First-principles data

NaAuTe (Cmcm)
functional: HSE06 with spin-orbit coupling
difference between the direct and fundamental band gaps (HSE06+SOC): 0.36 eV
spin–orbit lowering of the HSE06 gap Eg: 0.10 eV

(PCl3)(POCl2F) (P-1)
functional: r2SCAN+D4
net spin moment: 0.00 μ_B/atom

dolomite CaMgC2O6 (R-3)
functional: SCAN
remark: doubtful
harmonic mean of the directional hole effective masses: 4.242 m0

SrMnO2 (P3121)
functional: r2SCAN+U
D_calc: 4.54 g/cm^3

LiY2CuGe2 (Pmmn)
functional: r²SCAN
D_calc: 5.59 g/cm^3
atomization energy per atom: 4.35 eV/atom
total density of states (TDOS) at EF: 0.14 per eV per atom

LaPdSb (P63/mmc)
functional: r2SCAN+rVV10
D_calc: 8.07 g/cm^3
energy relative to competing phases: -95 meV atom⁻¹
atomization energy per atom: 5.09 eV/atom
total density of states (TDOS) at EF: 0.18 per eV per atom

Na2FeTeO6 (P-31c)
functional: r2SCAN+U
D_calc: 4.59 g/cm^3
energy relative to competing phases: 14 meV atom⁻¹

Tl3Fe4F13 (I4/mmm)
functional: r²SCAN
E_f: -2.30 eV/atom

Li3IrH2 (P-3m1)
functional: r²SCAN
E_f: -0.38 eV/atom

Sb3AlP4 (P-4m2)
functional: PET-OMAD-S (machine-learned potential)
volume per atom: 25.3 Å3/atom

CsK2CuSi4 (Ama2)
functional: r²SCAN
ν (strongest Raman line): 493 cm^-1
scattering efficiency S of the strongest band at Raman shifts above 50 cm⁻¹: 2071.5 10⁻⁹ per cm and steradian
Raman efficiency summed over all non-longitudinal modes above 50 cm⁻¹: 7493.1 10⁻⁹ per cm and steradian
contribution of the strongest Raman mode to the total peak area above 50 cm⁻¹ (without longitudinal optical modes): 28 %
frequency of the highest optical mode at q = 0 neglecting LO–TO splitting: 493 cm^-1

V8C7 (Fm-3m)
functional: r2SCAN+rVV10
volume per atom: 9.3 Å3/atom

LiCuF4 (I4/mcm)
functional: r²SCAN
remark: without LO-TO splitting
highest Γ-point phonon frequency: 655 cm^-1

Nb-doped (10^20.6 cm⁻³) WS2 alloyed with 20% MoS2 and grown at 700 °C with an anion share of 0.8
functional: r2SCAN
remark: in holes, at the solubility limit
log10 of the maximum achievable doping in cm⁻³: 20.60

Th2N2Te (I4/mmm)
functional: HSE
calculated Eg (direct): 2.38 eV

Mo3Ti (Pm-3n)
functional: PET-OMat-S (machine-learned potential)
remark: without LO-TO splitting
highest Γ-point phonon frequency: 265 cm^-1

Li6CaCu2Al (R-3m)
functional: a learned potential, which relaxed it where DFT didn't
volume from machine-learning force field relaxation without DFT refinement: 18.28 Å3/atom
formation energy of the structure optimised solely with a machine-learnt potential: -0.020 eV/atom
MLIP hull distance at the MLIP-optimized geometry: 72 meV atom⁻¹

Hg4SF2 (C2)
functional: r2SCAN+D4
net spin moment: 0.00 μ_B/atom

Ni4H3 (I-42m), element: H
functional: PBEsol, harmonic
lowest non-acoustic phonon frequency at Γ using the PBEsol functional (negative values denote imaginary modes): 123 cm^-1
PBEsol maximum zone-center phonon frequency without the nonanalytic term: 1548 cm^-1
lowest phonon frequency at cell-doubling q-points (PBEsol, negative if imaginary): 58 cm^-1
largest imaginary phonon frequency from PBEsol (shown as negative, 0 if none): 0 cm^-1
PBEsol highest phonon frequency ω_max: 1548 cm^-1
average phonon wavenumber in GGA-PBEsol: 635 cm^-1

CsFeF5 (P4/mmm)
functional: r2SCAN+U
maximum local magnetic moment: 3.26 μB
magnetization: 0.00 T
magnetic energy difference ΔE = E_other − EFM (lowest-energy other order): -90.2 meV per magnetic atom

Nb2TcRhAs2 (P-4m2)
functional: r²SCAN
net spin moment: 0.00 μ_B/atom

UO3 (Pnma), no spin
functional: r²SCAN
shear modulus μ: 39 GPa
Young's modulus of elasticity: 99 GPa

ScZrPCl2 (P3m1)
functional: r2SCAN+rVV10, for the best-conducting or the mean polarisation
energy of the lowest-lying plasmon mode for the most conducting or the mean polarization: 20.22 eV

ordered YSc0.5In0.5N2 (P2/m), -2.4% biaxial strain in the (001) plane
functional: DFT-LDA
harmonic mean of the directional hole effective masses: 0.423 m0
energy difference ΔE with respect to the unstrained lattice: 19.89 meV atom⁻¹
mean in-plane normal stress in the tension-positive convention: -10.74 GPa

HfF4 (I4/mmm)
functional: r²SCAN
D_calc: 6.46 g/cm^3
expt.: HfF4 (monoclinic, C2/c): density = 7.1 g/cm³ (298 K)

LaHg2 (P6/mmm)
functional: PET-OMAD-S (machine-learned potential)
Voigt–Reuss–Hill shear modulus: 25.30 GPa
polycrystalline Young's modulus (Hill): 66.32 GPa
elastic modulus C11: 116.7 GPa
elastic modulus C12: 53.98 GPa
elastic modulus C13: 38.64 GPa
elastic modulus C33: 62.86 GPa

FeCr2O4 (I41/amd)
functional: r²SCAN
volume per atom: 10.4 Å3/atom
expt.: FeCr2O4 (Fd-3m): volume = 10.50 Å³/atom (diffraction)

β-P4S5, +0.75% uniaxial strain along [001]
functional: r2SCAN+D3(BJ)
volume per atom: 22.8 Å3/atom
expt.: unstrained P4S5 (P21/m): volume = 23.20 Å³/atom (diffraction)

GdPd6Pt (Fm-3m)
functional: GGA-PBE
maximum local magnetic moment: 6.91 μB
magnetization: 0.62 T
absolute DOS spin polarization at EF: 0.0 %
magnetic energy difference ΔE = E_other − EFM (lowest-energy other order): 0.0 meV per magnetic atom

ZrSnSe4 (P2/m), two-dimensional structure, 1 layer
functional: PBE+D3(BJ)
cleaving energy: 0.39 J m-2

LuHfTaB6 (P6/mmm)
functional: r²SCAN
net spin moment: 0.00 μ_B/atom

KZr3Sb5 (P6/mmm)
functional: r²SCAN
D_calc: 5.31 g/cm^3
energy relative to competing phases: 239 meV atom⁻¹
atomization energy per atom: 3.87 eV/atom
total density of states (TDOS) at EF: 0.53 per eV per atom